Computed values

Crystal; Symmetry; Functional; Average volume per atom [Å³/atom]; measured
CaCd2P2; C2/m; DFT (LDA); 20.9; CaCd2P2 (P-3m1): volume 22.28 Å³/atom (diffraction)
ZnMo3S4 (zinc molybdenum sulfide); P1; DFT (r2SCAN); 17.8; -